Experimental results

## BaNaScSi2O7 (P21/m, Z = 2, diffraction)
Lab-measured results
cell volume: 320.5 Å³

## Al7C3N3 (P63mc, 26 atoms per cell, diffraction)
Lab-measured results
cell volume: 285.7 Å³

## CaH2O2 (P-3m1, 5 atoms per cell, diffraction)
Lab-measured results
cell volume: 55.18 Å³

## Ta2FeO6 (P42/mnm, Z = 2, diffraction)
Lab-measured results
cell volume: 208.4 Å³

## DyCu2In (MnCu2Al type, Fm-3m, 16 atoms per cell)
Lab-measured results
cell volume: 286.6 Å³

## GaFe3N (Pm-3m, 5 atoms per cell, powder, X-ray diffraction)
Lab-measured results
cell volume: 54.76 Å³

## AlP (cubic, F-43m, 8 atoms per cell, 298 K)
Lab-measured results
cell volume: 163.4 Å³

## CaSi2Au2 (I4/mmm, Z = 2, diffraction)
Lab-measured results
cell volume: 187 Å³

## Na3Sb (DO18, P63/mmc, Z = 2)
Lab-measured results
cell volume: 237.7 Å³

## Na2GeO3 (Cmc21, Z = 4, diffraction)
Lab-measured results
cell volume: 332 Å³

## C10H7CaN3O5 (P212121, 104 atoms per cell, 298 K, diffraction)
Lab-measured results
cell volume: 1064 Å³

## LuS (cubic, Fm-3m, Z = 4)
Lab-measured results
cell volume: 150.8 Å³

## SrScCuS3 (KZrCuS3 type, orthorhombic, Cmcm, Z = 4, single crystal, Cmcm setting, single-crystal XRD)
Lab-measured results
cell volume: 478.4 Å³

## PaC (Fm-3m, 8 atoms per cell)
Lab-measured results
cell volume: 129.3 Å³

## HfW2 (MgCu2 type, Fd-3m, Z = 8)
Lab-measured results
cell volume: 431.4 Å³

## N (α, cubic, Pa-3, 8 atoms per cell, 4.2 K)
Lab-measured results
cell volume: 179.8 Å³

## LiPN2 (tetragonal, I-42d, 16 atoms per cell)
Lab-measured results
cell volume: 149 Å³

## SiC (4H, P63mc, Z = 4)
Lab-measured results
cell volume: 82.33 Å³

## Na2WO4 (Fd-3m, Z = 8, 298 K, diffraction)
Lab-measured results
cell volume: 761 Å³

## Rb2WCl6 (Fm-3m, 36 atoms per cell, synchrotron powder X-ray diffraction)
Lab-measured results
cell volume: 1006 Å³

## Co (ε (hexagonal), P63/mmc, 2 atoms per cell)
Lab-measured results
cell volume: 22.15 Å³

## Cs2SnGe3O9 (P63/m, 30 atoms per cell, diffraction)
Lab-measured results
cell volume: 481.7 Å³

## LuV6Sn6 (P6/mmm, 13 atoms per cell, single crystal, 295 K, single-crystal X-ray diffraction)
Lab-measured results
cell volume: 240.4 Å³

## TiMn2 (C14, P63/mmc, Z = 4)
Lab-measured results
cell volume: 160.3 Å³

## C3H7O2N (P212121, 52 atoms per cell, 60 K, diffraction)
Lab-measured results
cell volume: 421.5 Å³

## Cs2ZrCu3F12 (P21/m, 36 atoms per cell, 125 K, diffraction)
Lab-measured results
cell volume: 580.7 Å³

## CuGaTe2 (chalcopyrite, I-42d, Z = 4)
Lab-measured results
cell volume: 431 Å³

## IrSb3 (skutterudite, Im-3, Z = 8, polycrystal, Rietveld X-ray diffraction)
Lab-measured results
cell volume: 790.7 Å³

## Hf5Sn3 (P63/mcm, 16 atoms per cell, diffraction)
Lab-measured results
cell volume: 348.6 Å³

## C6H3O6N5 (Pca21, 80 atoms per cell, 93 K, diffraction)
Lab-measured results
cell volume: 875.8 Å³

## Pt (Fm-3m, 4 atoms per cell, Diffraction standard quoted from the ICSD)
Lab-measured results
cell volume: 60.47 Å³

## SiO2 (β-quartz, P6222, Z = 3, 870 K)
Lab-measured results
cell volume: 119.8 Å³